Calculated properties

r2SCAN meta-GGA gives SrEuO2 (#166) (remark: the magnetic order is undecided) a largest atomic moment of 6.66 μB, a magnetisation of 1.22 T, a size of the spin polarisation at Fermi level of 89 % and a lead of parallel spins over the best other order of 2 meV per magnetic atom.
r2SCAN meta-GGA predicts that Li3RhPd2 (P-6m2) (remark: the magnetic order is undecided) has a largest atomic moment of 0.18 μB, a magnetisation of 0.02 T, a size of the spin polarisation at Fermi level of 12 % and a lead of parallel spins over the best other order of 2 meV per magnetic atom.
r2SCAN meta-GGA gives Ta2CoRu (#225) a largest atomic moment of 1.68 μB, a magnetisation of 0.43 T, a size of the spin polarisation at Fermi level of 51 % and a lead of parallel spins over the best other order of 28 meV per magnetic atom.
DFT (PBE) predicts that ScTiPb (#139) has a largest atomic moment of 0.89 μB, a magnetisation of 0.24 T, a size of the spin polarisation at Fermi level of 18 % and a lead of parallel spins over the best other order of 1 meV per magnetic atom.
When Mn2FeMoO6 (R3) is measured, the ordered moment is 4 μB (for Mn, 10 K, powder neutron diffraction). r2SCAN+U predicts that Mn2FeMoO6 (#1) has a largest atomic moment of 4.07 μB, a magnetisation of 0.63 T and a lead of parallel spins over the best other order of -95.9 meV per magnetic atom.
PBE0 predicts that LiFeF4 (#109) has a largest atomic moment of 4.06 μB, a magnetisation of 0.00 T and a lead of parallel spins over the best other order of -40 meV per magnetic atom.
DFT (PBE) gives YZr3S6 (#182) a largest atomic moment of 0.33 μB, a magnetisation of 0.11 T, a size of the spin polarisation at Fermi level of 13 % and a lead of parallel spins over the best other order of 5 meV per magnetic atom.
DFT (PBE) predicts that TcMnGa2 (#225) has a largest atomic moment of 2.94 μB, a magnetisation of 0.63 T, a size of the spin polarisation at Fermi level of 32 % and a lead of parallel spins over the best other order of 17 meV per magnetic atom.
r2SCAN meta-GGA gives NaCo3O6 (C2/m) a largest atomic moment of 0.90 μB, a magnetisation of 0.00 T and a lead of parallel spins over the best other order of -15 meV per magnetic atom.
r2SCAN+U gives BaYCo2O5 (P4mm) (remark: the magnetic order is undecided) a largest atomic moment of 2.72 μB, a magnetisation of 0.23 T, a size of the spin polarisation at Fermi level of 26 % and a lead of parallel spins over the best other order of -76 meV per magnetic atom.
r2SCAN meta-GGA predicts that Y2Cu2O5 (#18) has a largest atomic moment of 0.64 μB, a magnetisation of 0.00 T and a lead of parallel spins over the best other order of -1.9 meV per magnetic atom.
r2SCAN+U gives Ba4MnNbO9 (P2) a largest atomic moment of 2.55 μB, a magnetisation of 0.00 T and a lead of parallel spins over the best other order of -10 meV per magnetic atom.